{"formula": "Pt5AlGe", "sg": "P4/mmm", "xc": "r2SCAN meta-GGA", "states at the Fermi level per eV per atom of its element (Pt 5d)": 0.46, "states at the Fermi level per eV per atom of its element (Al 3p)": 0.093, "states at the Fermi level per eV per atom of its element (Ge 4s)": 0.017, "states at the Fermi level per eV per atom of its element (Ge 4p)": 0.20}
{"formula": "Ti5Fe3", "sg": "P4/mmm", "xc": "r2SCAN meta-GGA", "shear modulus [GPa]": 83.0, "Young's modulus [GPa]": 212, "Poisson ratio": 0.28, "density [g/cm³]": 6.16, "hydrostatic bulk modulus [GPa]": 160, "universal anisotropy index": 0.34}
{"formula": "amorphous In66Zn18W16 oxide", "xc": "r²SCAN+rVV10", "remark": "a learned potential made the glass", "density [g/cm³]": 6.852, "Young's modulus [GPa]": 97.246, "mean coordination of the cations": 5.366, "mean bond length [Å]": 2.085, "formation energy [eV/atom]": -1.867}
{"formula": "TiNi6Cu", "sg": "P4/mmm", "xc": "r2SCAN meta-GGA", "width of hyperbolic range [eV]": 0.00, "mean interband ε2 from 800 to 2500 nm": 53}
{"formula": "NiAu6", "sg": "C2/m", "xc": "r2SCAN meta-GGA", "net moment [μB/atom]": 0.00}
{"formula": "Sc4Zn3Ge", "sg": "R-3m", "xc": "r2SCAN meta-GGA", "interband ε2 (0.5 eV)": 15, "interband ε2 (0.75 eV)": 21, "interband ε2 (1 eV)": 16, "interband ε2 (1.25 eV)": 26, "interband ε2 (1.5 eV)": 27, "interband ε2 (2 eV)": 19}
{"formula": "ZrNbAl4", "sg": "P6/mmm", "xc": "r2SCAN meta-GGA", "energy of formation [eV/atom]": -0.35}
{"formula": "ScP2O7", "sg": "P21", "xc": "r2SCAN meta-GGA", "nearest neighbours (P–O) [Å]": 1.50, "nearest neighbours (Sc–O) [Å]": 2.06}
{"formula": "YFe2Br8", "sg": "Cm", "xc": "HSE06 hybrid DFT", "calculated least direct gap [eV]": 1.70}
{"formula": "orthorhombic BaGe2", "case": "B-on-Ge substitution, 8d site (0.19, 0.06, 0.65), growth conditions most favorable to the defect", "xc": "r²SCAN with HSE06 band edges", "formation energy with Fermi level at valence band top (charge -1) [eV]": 2.86}
{"formula": "CeGdSe3", "sg": "Pnma", "case": "155Gd Mössbauer spectroscopy", "xc": "r²SCAN+rVV10", "isomer shift against a source in SmPd3 (Gd) [mm/s]": 0.56, "quadrupole coupling (Gd) [mm/s]": -2.48, "field gradient Vzz (Gd) [×10²¹ V/m²]": -5.63, "field gradient's asymmetry (Gd)": 0.46}
{"formula": "MnCr2VTe6", "sg": "R-3", "xc": "SCAN", "energy of formation [eV/atom]": -0.43}
{"formula": "Cd3SeS2", "sg": "Imm2", "case": "temperature: 300, grain: 20, mass of: Cd, mass: 200.6", "xc": "Boltzmann equation in the hybrid HSE06, with Cd's mass set to 200.6", "share of the lattice thermal conductivity that is tunnelling between modes at 300 K by the Boltzmann equation in HSE06, with one element's mass changed [%]": 0.77, "share of the heat-carrying phonons' scattering that is by four-phonon collisions at 300 K by the Boltzmann equation in HSE06, with one element's mass changed [%]": 30.9, "free path beyond which half of the heat is carried at 300 K by the Boltzmann equation in HSE06, with one element's mass changed [nm]": 244.7, "lattice thermal conductivity along a at 300 K by the Boltzmann equation in HSE06, with one element's mass changed [W/(m K)]": 9.90, "lattice thermal conductivity along b at 300 K by the Boltzmann equation in HSE06, with one element's mass changed [W/(m K)]": 9.28, "lattice thermal conductivity along c at 300 K by the Boltzmann equation in HSE06, with one element's mass changed [W/(m K)]": 9.64}
{"formula": "Al", "sg": "R-3m", "xc": "r2SCAN meta-GGA", "volume [Å³/atom]": 16.0, "measured": "Al (Fm-3m): volume = 16.60 Å³/atom (diffraction)"}
{"formula": "CrTe5", "sg": "P2/m", "xc": "r²SCAN+rVV10", "mean Bader basin volume (Cr) [Å³]": 12.5, "mean Bader basin volume (Te) [Å³]": 32.5}
{"formula": "HfZrFeSi2", "sg": "C2/m", "xc": "r2SCAN meta-GGA", "states at the Fermi level per eV per atom of its element (Hf 5d)": 0.58, "states at the Fermi level per eV per atom of its element (Zr 4d)": 0.52, "states at the Fermi level per eV per atom of its element (Fe 3d)": 0.84, "states at the Fermi level per eV per atom of its element (Si 3p)": 0.10}